Calculated properties

Calculations on lime (CaO) with DFT (r2SCAN) yield a cell length a of 4.795 Å, a mass per unit volume of 3.379 g/cc, an average distance from each atom to its closest neighbor of 2.397 Å, a d_min(Ca–first shell) of 2.397 Å and a longest Ca–X distance (X = first-shell neighbor) of 2.397 Å. Experimentally, CaO (Fm-3m) has a = 4.81 Å (cubic, powder, 298 K, X-ray diffraction) and a density of 3.4 g/cm³ (298 K).
With DFT (r2SCAN), we obtain for a K-on-Sr substitution in Sr2Pd4In3Ga (space group #115) (1 out of 8) a cell length a of 4.732 Å, a c-axis length of 10.16 Å, a mean dopant-site bond length (CN = 18) of 3.572 Å and a ΔV/V (per-atom volumes) of 0.150 %.
With r2SCAN+D3(BJ), we obtain for TiSe5 (space group #63) (under 1 GPa pressure) a cell length a of 3.546 Å, a b-axis lattice constant of 13.14 Å, a c-axis length of 12.05 Å, a mass per unit volume of 5.239 g/cc, an average distance from each atom to its closest neighbor of 2.487 Å and a d_min(Se–first shell) of 2.332 Å.
With DFT (r2SCAN), we obtain for a Nb-on-Hf substitution in HfZr3N2 (space group #65) (1 out of 4) a cell length a of 7.551 Å, a b-axis lattice constant of 7.662 Å, a c-axis length of 6.561 Å, a mean dopant-site bond length (CN = 3) of 2.217 Å and a ΔV/V (per-atom volumes) of -0.813 %.
Calculations on Si5C7 (space group #6) with DFT (r2SCAN) yield a cell length a of 5.305 Å, a b-axis lattice constant of 3.013 Å and a c-axis length of 7.487 Å.
With DFT (PBEsol), we obtain for AgCrF5 (space group #71) (collinear AFM, moments changing sign from one (001) plane to the next) a cell length a of 3.790 Å, a b-axis lattice constant of 6.543 Å, a c-axis length of 8.158 Å, a mass per unit volume of 4.184 g/cc and an average distance from each atom to its closest neighbor of 1.893 Å.
Calculations on BaAuAg (space group #12) (-1.5% uniaxial strain parallel to [100]) with DFT (r2SCAN) yield a cell length a of 11.75 Å, a b-axis lattice constant of 4.888 Å, a c-axis length of 8.337 Å, a mass per unit volume of 8.553 g/cc, an average distance from each atom to its closest neighbor of 2.998 Å and a d_min(Au–first shell) of 2.798 Å.
With revPBE+D3, we obtain for trinickel boride (space group #62) a cell length a of 5.112 Å, a b-axis lattice constant of 6.535 Å and a c-axis length of 4.328 Å. Experiment gives it a = 5.222, b = 6.617, c = 4.392 Å (polycrystal, 293 K, Guinier powder X-ray diffraction, on the paper's own axes).
Calculations on RuFeIr4 (space group #47) with DFT (r2SCAN) yield a cell length a of 2.699 Å, a b-axis lattice constant of 3.797 Å and a c-axis length of 8.070 Å.
Calculations on Ba2CaMgZn2Se6 (space group #12) with DFT (r2SCAN) yield a cell length a of 14.10 Å, a b-axis lattice constant of 4.191 Å, a c-axis length of 10.78 Å, a mass per unit volume of 4.920 g/cc, an average distance from each atom to its closest neighbor of 2.663 Å and a conventional-cell β of 91.56 °.
Calculations on tantalum diarsenide (space group #12) (ε_biax = -2% in the (001) plane) with DFT (r2SCAN) yield a cell length a of 9.181 Å, a b-axis lattice constant of 3.354 Å, a c-axis length of 7.819 Å, a mass per unit volume of 10.42 g/cc, an average distance from each atom to its closest neighbor of 2.574 Å and a d_min(Ta–first shell) of 2.656 Å. In the lab, TaAs2 (monoclinic C2/m) shows a = 9.343, b = 3.386, c = 7.762 Å (X-ray powder diffraction, on the paper's own axes). In the lab, unstrained TaAs2 (NbAs2 type, C2/m) shows a density of 10.34 g/cm³ (X-ray density, X-ray diffraction).
Calculations on K2Si4O9 (space group P63/m) with revPBE yield a cell length a of 6.784 Å and a c-axis length of 9.683 Å. In experiments on it, a = 6.612, c = 9.51 Å (high-pressure phase K2SiSi3O9).
Calculations on SnGe7 (space group #115) with DFT (r2SCAN) yield a cell length a of 4.098 Å and a c-axis length of 11.58 Å.
With r2SCAN0, we obtain for Cs2AgVS4 (space group #70) a cell length a of 5.888 Å, a b-axis lattice constant of 14.111 Å and a c-axis length of 24.394 Å. In the lab, it shows a = 5.846, b = 13.943, c = 24.241 Å (on the paper's own axes).
With r2SCAN+rVV10, we obtain for stibnite antimony sulfide (space group #62) a cell length a of 11.47 Å, a b-axis lattice constant of 3.842 Å and a c-axis length of 11.20 Å. In the lab, it shows a = 11.282, b = 3.83, c = 11.225 Å (diffraction, on the paper's own axes).
Calculations on Sr2CaPBi (space group #123) (under 1.5 GPa pressure) with hybrid DFT (HSE06) yield a cell length a of 5.675 Å, a c-axis length of 5.359 Å, a mass per unit volume of 4.380 g/cc, an average distance from each atom to its closest neighbor of 2.987 Å, a d_min(Ca–first shell) of 2.679 Å and a longest Ca–X distance (X = first-shell neighbor) of 2.679 Å.
With BEEF-vdW, we obtain for NaAsS2 (space group P21/c) a cell length a of 5.924 Å, a b-axis lattice constant of 11.771 Å, a c-axis length of 5.711 Å and a crystallographic angle β of 88.25 °.
With r2SCAN-L, we obtain for aluminium chloride (space group #12) a cell length a of 5.939 Å, a b-axis lattice constant of 10.281 Å, a c-axis length of 6.281 Å and a crystallographic angle β of 107.78 °. As measured, it has a = 5.914, b = 10.234, c = 6.148 Å (diffraction structure refinement, on the paper's own axes).
With DFT (r2SCAN), we obtain for a Te-on-As substitution (next to 4 Ga) in In2Ga3As2Sb3 (space group #8) (1 out of 6) a cell length a of 14.43 Å, a b-axis lattice constant of 4.386 Å, a c-axis length of 10.66 Å, a mean dopant-site bond length (CN = 4) of 2.768 Å and a ΔV/V (per-atom volumes) of 2.819 %.
With DFT (r2SCAN), we obtain for SrPdCu4 (space group #187) (ε_biax = -1.5% in the (0001) plane) a cell length a of 5.156 Å, a c-axis length of 4.161 Å, a mass per unit volume of 7.770 g/cc, an average distance from each atom to its closest neighbor of 2.606 Å, a d_min(Pd–first shell) of 2.579 Å and a longest Pd–X distance (X = first-shell neighbor) of 2.579 Å.